DFT results

Compound, Symmetry, System, Theory, Remark, Result, expt.
K2PbCuCl6, P21/c, -, r2SCAN+U+rVV10, -, theoretical band gap 0.56 eV, -
zinc hafnium oxide (Zn₂HfO₄), "C2/m, No. 12", +0.5% biaxial strain in the (010) plane, HSE06, -, wavenumber of the lowest-lying optical phonon at the Brillouin zone centre (negative if imaginary) 85.46 cm-1, -
Cs2RbAlCl6, Fm-3m, -, r2SCAN+rVV10, -, mean atomic volume 30.9 Å3/atom, -
PbS2, I4/mcm, -, r2SCAN, -, average electronic permittivity εel 11.80, -
Ni2PdCu6, P-6m2, -, r2SCAN, -, heat of formation 0.07 eV/atom, -
Re(0001) on NaTaO3(010) (orthorhombic perovskite structure), -, -, r2SCAN+rVV10, -, equilibrium interface separation deq 2.23 Å, -
NaSbP₂S₆, "P2₁/c, No. 14", -, r2SCAN, -, electron effective mass along the c axis 0.57 m0; effective mass of electrons along the crystallographic b axis 2.0 m0; me* (⊥ bc) 5.1 m0, -
AlCa₂SbO₆, "P2₁/c, No. 14", -, r2SCAN, -, Vzz(Ca) -2.32 ×10²¹ V/m²; quadrupole asymmetry parameter for calcium 0.55; unsigned quadrupole coupling constant (QCC) of Ca 2.29 MHz; highest zero-field quadrupole resonance frequency of the Ca nuclei 0.475 MHz; Vzz(Al) -0.131 ×10²¹ V/m²; quadrupole asymmetry parameter for aluminum 0.48, -
yttrium magnesium sulfide (Y₈MgS₄), "I4/m, No. 87", -, r2SCAN+rVV10, -, Im ε_inter at ħω = 3 eV 6.1; Im ε_inter at ħω = 5 eV 4.9, -
Au₃Cu/InAs(110), -, -, r2SCAN, -, interfacial energy σ 0.50 J m⁻², -
magnesium scandium tin oxide (MgSc₂SnO₆), "R3, No. 146", at 8 GPa, PBEsol, without LO-TO splitting, ω_max(Γ) 668 cm-1, -
intermetallic YRh₄GaSn₂, "R3̄m, No. 166", -, r2SCAN, -, average Bader volume of Y 14.2 Å^3; average Bader volume of Rh 18.9 Å^3; average Bader volume of Ga 11.5 Å^3; average Bader volume of Sn 17.6 Å^3, -
indium molybdenum oxide (In₂MoO₆), "P4₂/mnm, No. 136", at 600 K, r2SCAN, -, median mean free path of heat carriers 8.4 nm; v_median of heat-carrying phonons 3.2 km/s; median lifetime of heat-carrying phonons 2.1 ps, -
hafnium palladium nickel phosphide (Hf₃Pd₂Ni₂P₄), "Pm, No. 6", -, MACE-MPA-0 (machine-learned potential), -, compression modulus 139 GPa, -
barium yttrium zinc oxide (BaY₂ZnO₅), "Pnma, No. 62", at 300 K, r2SCAN, -, κ_lat (a axis) 3.0 W/(m·K); b-direction phonon thermal conductivity kph 3.9 W/(m·K); lattice part of the thermal conductivity along c 3.2 W/(m·K), -
Sc2Hf3ZrZn6, I4mm, -, PBEsol, -, "near-Fermi-level density of states (DOS, window half-width ≈ 0.4 eV) 0.700 states/eV per atom; ScZr₂Zn₃–ScHf₂Zn₃ mixing energy (P4/mmm endmembers as reference) -0.307 meV atom⁻¹", -
chalcopyrite BeGeN₂, -, -, GLLB-SC, -, mh* (harmonic average over directions) 0.573 m0, -
hexagonal GaPtMn, -, -, LAK, -, net magnetization 1.37 μB per atom, "saturation moment per atom = 1.05 μB (Ni2In type, powder, magnetometry)"
EuRhGeH, P4/nmm, -, r2SCAN, -, heat of formation -0.83 eV/atom, -
HgSn2Se3, I4/mmm, -, SCAN, -, "near-Fermi-level density of states (DOS, window half-width ≈ 0.2 eV) 0.309 states/eV per atom", -
"Fm-3m BaF2(111) on F-43m ZnTe(111)B, fit 2", -, -, r2SCAN+rVV10, -, ideal work of separation 0.471 J m⁻²; d_min (film–substrate) 1.89 Å; interface dipole (ID) -1.37 eV, -
TiGe3O8, Cmmm, temperature: 300, Boltzmann equation in r2SCAN, -, "average lattice thermal conductivity at 300 K (r2SCAN) 23.6 W/(m·K); minimum principal component of κph(300 K) from the BTE at the r²SCAN level 20.66 W/(m·K); κL anisotropy (max/min) at 300 K from the r²SCAN phonon BTE 1.42; mean relative phonon linewidth at 300 K (BTE, r2SCAN) 1.42 %; fraction of the phonon thermal conductivity carried by interband tunneling at 300 K (r2SCAN BTE) 2.67 %", -
Mn3Co3Ga2, R3m, (11-26) surface, r2SCAN, -, surface energy γ 2.20 J m⁻², -
intermetallic SrYZn₂Ga₂, "P3̄m1, No. 164", -, HSE03, -, theoretical band gap 0.00 eV, -